DFT results

rhombohedral Hg4S2SeTe (R3m, rhombohedral) was studied in DFT (LDA), where its formation energy equals -0.20 eV/atom. Within DFT-r2SCAN, Zr4Ir (I4/m) is found to have a formation energy of -0.40 eV/atom. Within PBE0, cubic barium yttrium tantalate is found to have a formation energy of -3.32 eV/atom. Within r2SCAN+rVV10, monoclinic thallium silver magnesium chloride TlAgMgCl4 (P21/m, monoclinic) is found to have a formation energy of -1.43 eV/atom. Within DFT (LDA), Ni2CuIn3 (P-3m1) is found to have a formation energy of -0.08 eV/atom. tetragonal PbZnSTe (I-4m2, tetragonal) was studied in SevenNet-l3i5 (machine-learned potential), where its formation energy equals -0.29 eV/atom. Within MACE-MPA-0 (machine-learned potential), triclinic Li2HgSiSe3Te (P1, triclinic) (ordered P1 structure with 50% unlike-atom pairs) is found to have a formation energy of -0.65 eV/atom. orthorhombic Sn2GeO6 (Pbcn, orthorhombic) was studied in DFT-r2SCAN, where its formation energy equals -1.81 eV/atom. Within r2SCAN+D3, tetragonal BiOI (P4/nmm) is found to have a formation energy of -1.08 eV/atom. Within DFT-r2SCAN, trigonal Ti3Cu4In2 intermetallic (P-3m1, trigonal) is found to have a formation energy of -0.16 eV/atom. Within DFT-PBEsol, KH2OCl (Pmma) is found to have a formation energy of -1.44 eV/atom. tetragonal Cu3SbSe4 (I-42m, tetragonal) was studied in r2SCAN+rVV10, where its formation energy equals -0.22 eV/atom. In the lab, it shows a formation enthalpy of -178.6 kJ/mol (powder, 298 K, EMF). Within DFT-r2SCAN, Ti4CoAu (P4/mmm) is found to have a formation energy of -0.32 eV/atom. La3AlO (Pm-3m) was studied in r2SCAN+rVV10, where its formation energy equals -1.49 eV/atom. monoclinic Ga2GeO5 (C2/m, monoclinic) was studied in DFT-r2SCAN, where its formation energy equals -1.96 eV/atom. tetragonal magnesium nickel germanide Mg4NiGe (P4/nbm, tetragonal) was studied in DFT-PBEsol, where its formation energy equals -0.20 eV/atom. Within RPA@PBEsol, Mn2CdSi (P4/mmm) (remark: doubtful: it includes the strain energy of another functional's geometry) is found to have a formation energy of 0.00 eV/atom. monoclinic yttrium hafnium nitride YHf5N6 (C2/m, monoclinic) was studied in DFT-r2SCAN, where its formation energy equals -1.90 eV/atom. monoclinic In3GaAs3Sb (Pm, monoclinic) was studied in PET-MAD-S 1.6 (machine-learned potential), where its formation energy equals -0.32 eV/atom. Within DFT-r2SCAN, Zr6Sn2P (P-62m) is found to have a formation energy of -0.81 eV/atom. Within DFT-r2SCAN, cubic TiWMn4 intermetallic (F-43m, cubic) is found to have a formation energy of 0.15 eV/atom. Within DFT-r2SCAN, KVWO6 (Pnma) is found to have a formation energy of -2.44 eV/atom. cubic GdPd3 intermetallic (Pm-3m, cubic) was studied in DFT-r2SCAN, where its formation energy equals -0.85 eV/atom. In experiments on it, the formation enthalpy is -319 kJ/mol (powder, direct synthesis calorimetry). tetragonal YPt4Al intermetallic (P4/mmm, tetragonal) (treated as non-magnetic) was studied in DFT-r2SCAN, where its formation energy equals -1.13 eV/atom.